Simulation summary

| formula | symmetry | case | functional | remark | result | expt. |
|---|---|---|---|---|---|---|
| Ag₂Mn₂AlS₆ | #12 | - | r2SCAN + SOC | - | Ag orbital moment for magnetization along the b axis 0.012 Bohr magnetons | - |
| Si3F10 | P-1 | - | r2SCAN meta-GGA | - | calculated EP at the smallest direct gap 3.74 eV | - |
| C₂₈H₂₈Br₂Cd₂N₄O₁₀ | #2 | - | r2SCAN+rVV10 | - | energy above the convex hull 191 meV per atom; atomization energy per atom 4.88 eV atom⁻¹; density 2.03 g/cc | - |
| BaSrAgBi | #216 | at p = 4 GPa | DFT (PBEsol) | - | lowest zone-center optical phonon frequency (negative if imaginary) 64.06 1/cm | - |
| zinc-blende CdS | F-43m | interstitial H, in the growth that favours it most | r2SCAN with HSE06 band edges | further charges may be stable | formation energy E_f of the defect with charge +1 for a Fermi level at the top of the valence band 0.16 eV; formation energy E_f of the defect with charge -1 for a Fermi level at the top of the valence band 4.24 eV | - |
| V2Pt2S6TeSe | Cm | - | r2SCAN+D3(BJ) | - | V/N 20 Å^3/atom | - |
| B2 LaMg | #221 | - | AM05 | - | V/N 30 Å^3/atom | volume 31.17 Å³/atom (diffraction) |
| Ni₅Ir | #8 | - | r2SCAN meta-GGA | - | unsigned on-site spin magnetic moment (Ir, w/ SOC) 0.54 Bohr magnetons; net spin moment μS from a spin-orbit calculation 4.17 μB per formula unit | - |
| Eu2RhH6 | Fm-3m | - | r2SCAN meta-GGA | - | rigidity modulus 29 GPa; modulus of elasticity in tension 74 GPa | - |
| cobalt(II) carbonate | #62 | - | r2SCAN+U | - | rms atomic displacement of cobalt per Cartesian direction at 0 K 0.042 Å; rms atomic displacement of carbon per Cartesian direction at 0 K 0.049 Å; rms atomic displacement of oxygen per Cartesian direction at 0 K 0.057 Å | - |
| silver monoxide | #131 | - | r2SCAN+rVV10 | - | total magnetic moment per atom 0.0 μB/atom | - |
| Rb₂ZnH₄ | #62 | Li in an interstitial position (Liᵢ) | HSE06 hybrid DFT | - | (+/0) charge transition level above the VBM 4.16 eV; donor ionization energy (+/0) 1.03 eV | - |
| C₂₂H₄₀N₁₄S₄ | #2 | - | r2SCAN+rVV10 | - | CBM effective mass 15.00 m_0 | - |
| LuAsSe | Pnma | holes | r2SCAN + SOC | The undoped crystal's own electrons and holes change the coefficient by 10 μV/K or more up to 10¹⁹ per cm³ at 300 K, up to 10²⁰ at 600 K and up to 10²⁰ at 900 K, and the second set's often at heavier doping and lower temperature too. Those values, of which some even have their sign reversed, hang on the gap, and on giving electrons and holes the same relaxation time. r2SCAN usually makes a gap too narrow | max. power factor/τ (T = 300 K) 11 ×10¹⁰ W/(m K² s); max. power factor/τ (T = 600 K) 36 ×10¹⁰ W/(m K² s); max. power factor/τ (T = 900 K) 59 ×10¹⁰ W/(m K² s) | - |
| Li₈TeSe₃O₁₆ | #3 | - | DFT (PBEsol) | - | calculated energy band gap 2.1 eV | - |
| ZrW2O8 | P-3m1 | - | r2SCAN+rVV10 and r2SCAN | - | ν of the strongest IR band 769 1/cm; intensity of the strongest IR band 8689 km/mol; combined IR intensity of all vibrational modes 13579 km/mol; maximum polar-mode LO frequency ωLO 1017 1/cm | - |
| Tl₄Ta₂Se₁₁ | #2 | - | HSE06 hybrid DFT | - | calculated minimum direct energy gap 1.69 eV; calculated band gap including spin-orbit coupling 1.58 eV; calculated min. direct gap (incl. SOC) 1.64 eV | - |
| YScSe₃ | #44 | - | r2SCAN+rVV10 | - | 4d orbital population per Y atom (occupied states) 1.8; 3d orbital population per Sc atom (occupied states) 1.6; 4p orbital population per Se atom (occupied states) 4.7; Se 4p-band center vs. VBM (occupied states) -2.13 eV | - |
| SrCaLa₂In₄ | #166 | - | r2SCAN meta-GGA | - | ε2^inter(3 eV) 5.5; ε2^inter(5 eV) 5.7 | - |
| rhombohedral Al₂O₃(01-12)/CuGaSe₂(101) heterojunction | - | - | r2SCAN+rVV10 with HSE06 band edges | - | Ev(Al₂O₃) - Ev(CuGaSe₂) -3.10 eV; Ec(Al₂O₃) - Ec(CuGaSe₂) 3.74 eV | - |
| MgIr₂/4H-SiC(0001) Schottky junction | - | - | r2SCAN with HSE06 band edges | this method failed its lab check | Schottky barrier height for electrons 1.62 eV; Schottky barrier height for holes 1.52 eV | - |
| Ca5GeP2 | Cmce | - | r2SCAN meta-GGA | - | density 2.54 g/cc; energy relative to competing phases 62 meV per atom; atomization energy per atom 3.68 eV atom⁻¹ | - |
| Ti₂Pt₂Zn | #127 | - | r2SCAN meta-GGA | - | DOS at EF with SOC 0.39 per eV per atom; cohesive energy with SOC 4.99 eV atom⁻¹ | - |
| Ir₂Pt | #139 | - | r2SCAN meta-GGA | - | rigidity modulus 161 GPa; modulus of elasticity in tension 415 GPa; Poisson's ratio 0.29; density 22 g/cc; bulk modulus (K) 332 GPa; Ranganathan–Ostoja-Starzewski anisotropy index 0.08 | - |
| bismuth diselenide | #12 | - | HSE06+D3 | - | calculated minimum direct energy gap 1.25 eV; calculated band gap including spin-orbit coupling 0.70 eV; density 7.91 g/cc; energy relative to competing phases -1 meV per atom | - |
| RbAgSe₄ | #19 | F on the Se site (F_Se), 4a site at (0.19, 0.86, 0.1) | r2SCAN+rVV10 with HSE06 band edges | further charges may be stable | (+/0) charge transition level above the VBM 0.38 eV; donor ionization energy (+/0) 1.57 eV; acceptor ionization energy (0/−) 0.90 eV; (0/−) charge transition level below the CBM 1.05 eV | - |
| ScHfRuCo | P4mm | - | r2SCAN meta-GGA | doubtful | total magnetic moment per atom 0.1 μB/atom | - |
| C₁₂H₁₆CuN₂O₈ | #2 | - | r2SCAN+rVV10 shifted to the HSE06 gap | - | optical absorption edge at 1 μm⁻¹ (direct transitions only) 5.34 eV; calculated absorption edge offset above Eg 1.03 eV; optical absorption edge at 10 μm⁻¹ (direct transitions only) 6.37 eV; direct contribution to the absorption coefficient at 589 nm 0.00 per μm; photovoltaic efficiency limit of a 0.5 μm film from direct optical transitions 0.0 % | - |
| Na₂CaSiSe₄ | #121 | - | r2SCAN meta-GGA | - | ΔHf -1.3 eV atom⁻¹ | - |
| ScNiPdSn | #216 | - | r2SCAN meta-GGA | - | K0 138 GPa | - |
| MgZr3As4 | Cmmm | - | r2SCAN meta-GGA | - | K0 107 GPa | - |
| LaMoN3 | R3c | (11-20) surface, ending in half a plane of N over half a plane of N and N, from the bulk band edges | r2SCAN meta-GGA | - | E_vac − E_VBM 5.3 eV | - |